- Hg2Mg3S4Se (R3m): WC computed energy band gap 0.7 eV
- zinc blende MgTe, +2% uniaxial strain along [001]: GW (G0W0@r2SCAN) computed energy band gap 4.0 eV [measured: unstrained MgTe (F-43m): band gap 3.5 eV (quoted in the Experimental column of Table 1)]
- BaTiO3 (C222_1), N_O, site 8c at 0.25 0.08 0.08: r2SCAN with HSE06 band edges (remark: further charges may be stable) zero-phonon line for electron capture in charge state 0 2.19 eV
- AgCuTiS3 (P2_1/m): DFT-r2SCAN C44 28.3 GPa, C55 22.7 GPa, C66 3.5 GPa, C15 -3.4 GPa, C25 1.5 GPa, C35 24.4 GPa